Computed values

According to HSE, AlB2-type CaSi2 (at 10 gigapascals) has a computed band gap Eg of 0.00 eV. In the lab, CaSi2 (3-layer polytype, R-3m) at ambient pressure shows a band gap of 0 eV (metallic, no gap).
At the r2SCAN+rVV10 and r2SCAN level, the indium selenide In2Se3 (I41md) shows a largest longitudinal piezoelectric stress constant of 0.15 C/m², a max. longitudinal piezo coefficient d of 5.2 pC/N, a maximum shear piezoelectric charge constant of 11.2 pC/N, a hydrostatic d coefficient magnitude of 2.0 pC/N, a maximum g33 over all directions of 80.2 mV m/N and a highest electromechanical coupling constant K² (thickness mode) of 0.9 %.
At the BEEF-vdW level, a (100) slab of Fe2NiGa intermetallic (I4/mmm) (5.2 Å slab) (remark: doubtful: it includes the strain energy of another functional's geometry) shows a γ_surf of 1.95 J/m².
At the r²SCAN level, ZrPd6Ag intermetallic (P4/mmm) shows a Fermi-level density of states of 0.77 per eV per atom.
According to r²SCAN, the magnesium indium fluoride MgInF6 (Fm-3m) has a Fermi-level density of states of 0.80 per eV per atom.
According to r2SCAN+rVV10, a vertical WSTe/PtTeSe heterostructure of monolayers (remark: unreliable, as it has next to no gap) has an interlayer binding energy of 16.9 meV Å⁻² and an interlayer distance d of 3.63 Å.
According to GGA-PBEsol, Ga4AlBN6 (R3) (uniaxial [0001] strain of -2%) has a total (electronic + ionic) dielectric constant of 10.3.
According to GGA-PBEsol, CuAlSTe (Cc) ((001) plane strained biaxially by +3%) (remark: doubtful) has a ⟨ε∞⟩ of 8.880 and a mean long-wavelength refractive index of 2.980.
According to r2SCAN with HSE06 band edges, TaN on c-BN(001) (remark: this method failed its lab check) has an n-type Schottky barrier height of 3.84 eV and a p-type Schottky barrier height of 1.94 eV.
According to r²SCAN, ST12 Ge has a computed largest spacing between adjacent energy levels near the Fermi level of 0.711 eV and a computed occupied-unoccupied gap of 0.711 eV.
According to N12, the iron platinum palladium phosphide FePt4PdP (P4/mmm) has a near-Fermi-level density of states (DOS, window half-width ≈ 0.4 eV) of 0.623 states/eV per atom and a largest atomic spin magnetic moment of 3.212 Bohr magnetons.
According to r²SCAN, a neutral vacancy on the Fe sublattice in FeIr2 intermetallic (Immm) has a M_tot(with vacancy) − M_tot(pristine) of -2.06 Bohr magnetons.
At the GGA-PBEsol level, Al at the Si position (site 3 of 5) in Sn3Si5Ge8 (Pm) (1 in every 10 substituted) shows a ΔE_sub of -0.04 eV.
According to r²SCAN, dilute O at the B position in ruthenium boride Ru2B3 (P63/mmc) has a solution energy E_sol at solute saturation of 5.41 eV and a relaxation volume ΔV_rel of 3.8 Å³ per solute atom.
At the r²SCAN level, FePd6Pt intermetallic (P4/mmm) shows a saturation magnetization of 0.57 T and a DOS spin polarization at EF of -66 %.
At the r2SCAN+rVV10 level, LuMoO3 (P-1) shows a net magnetization of 0.00 μB per atom.